r²SCAN run on La4IrAg2 [C2/m], 193Ir Mössbauer spectroscopy finished: Ir IS vs. Ir metal = 3.67 mm/s
r2SCAN-L run on Ag2InSn3 [Fmm2] finished: volume per atom = 23.9 Å3/atom
r²SCAN run on BaNiRh2 [R3m] (remark: metallic, and in good metals electrons carry most of the heat) finished: K/G = 2.75, longitudinal acoustic velocity = 4.06 km/s, transverse speed of sound = 2.01 km/s, mean sound velocity vm = 2.26 km/s, Debye temperature θD = 239 K, minimal lattice thermal conductivity (k_min) = 0.57 W/(m K)
GGA-PBEsol run on CsRbCa2AsSb [P4mm] (remark: doubtful) finished: direction-averaged hole mass mh (harmonic mean) = 0.857 m_0
r2SCAN + spin-orbit coupling run on Ge2TeSe [R3m], p-type carriers (remark: The undoped crystal's own electrons and holes change the coefficient by 10 μV/K or more up to 10¹⁸ per cm³ at 300 K, up to 10¹⁹ at 600 K and up to 10²⁰ at 900 K, and the second set's often at heavier doping and lower temperature too. Those values, of which some even have their sign reversed, hang on the gap, and on giving electrons and holes the same relaxation time. r2SCAN usually makes a gap too narrow. HSE06 gives these bands a gap of 0.30 eV) finished: thermoelectric power at 300 K and a carrier density of 1e+18 cm⁻³ = 109 μV K⁻¹, thermoelectric power at 300 K and a carrier density of 1e+19 cm⁻³ = 235 μV K⁻¹, thermoelectric power at 300 K and a carrier density of 1e+20 cm⁻³ = 70 μV K⁻¹, thermoelectric power at 300 K and a carrier density of 1e+21 cm⁻³ = 24 μV K⁻¹
r2SCAN+U run on MnSn2TeO8 [Cmmm] finished: electric field gradient (EFG) Vzz at manganese nuclei = 5.69 ×10²¹ V/m², Mn quadrupolar asymmetry parameter ηQ = 0.71, magnitude of e²qQ/h at the Mn site = 45.4 MHz, highest pure quadrupole resonance frequency of manganese = 12.6 MHz, electric field gradient (EFG) Vzz at tin nuclei = -6.71 ×10²¹ V/m², Sn quadrupolar asymmetry parameter ηQ = 0.01
mBEEF run on LaTiGe3 [P63/mmc], neutral B interstitial, 30-atom cell finished: DOS within ~0.4 eV of EF = 0.387 states/eV per atom
r²SCAN run on SrAl(BO3)F2 [P-62c] finished: density ρ = 3.99 g/cc, energy relative to competing phases = 33 meV/atom, atomization energy per atom = 6.15 eV/atom
HSE run on BT2 (BaTi2O5) [Pnma], interstitial O finished: ε(1+/2+) − Ev = 0.96 eV, Ec − ε(1+/2+) = 3.57 eV, ε(0/1+) − Ev = 1.16 eV, Ec − ε(0/1+) = 3.37 eV, ε(2-/0) − Ev = 3.19 eV, Ec − ε(2-/0) = 1.34 eV
r²SCAN run on gold monosulfide (AuS) [C2/c] finished: density ρ = 9.37 g/cc
HSE run on A-site-ordered spinel CuInCr4S8 finished: calculated minimum vertical gap between the valence and conduction bands = 1.84 eV
r²SCAN run on BaNi5Ga3 [Pmm2] finished: density ρ = 7.39 g/cc, atomization energy per atom = 4.05 eV/atom, density of states at the Fermi level = 0.659 per eV per atom
LDA run on L10 NiFe [P4/mmm], +3.38% shear strain between [100] and [001] finished: DOS within ~0.2 eV of EF = 0.717 states/eV per atom, average Fermi velocity = 4.101 10⁵ m/s, spin polarization near the Fermi level = -19.01 %, largest single-site spin moment (m_max) = 2.409 μB [measured: unstrained NiFe (alloy, Fm-3m): ordered moment 2.6 μB (for Fe, neutron diffuse scattering)]
r2SCAN+rVV10 with HSE06 band edges run on cubic CdS(110)/hexagonal MoSe2(0001) heterostructure finished: valence-band edge of CdS above that of MoSe2 = -1.05 eV, conduction-band edge of CdS above that of MoSe2 = -0.34 eV
r2SCAN+rVV10 run on 2H-niobium(IV) sulfide [P6_3/mmc] finished: energy barrier for interlayer sliding = 1.96 meV/Å², energy barrier for interlayer sliding at the more resistant gap if two exist = 1.96 meV/Å²
r²SCAN run on Nb2Ni3Si [R-3m] finished: site-resolved magnetic moment (Nb) = 0.51 μB, site-resolved magnetic moment (Ni) = 0.54 μB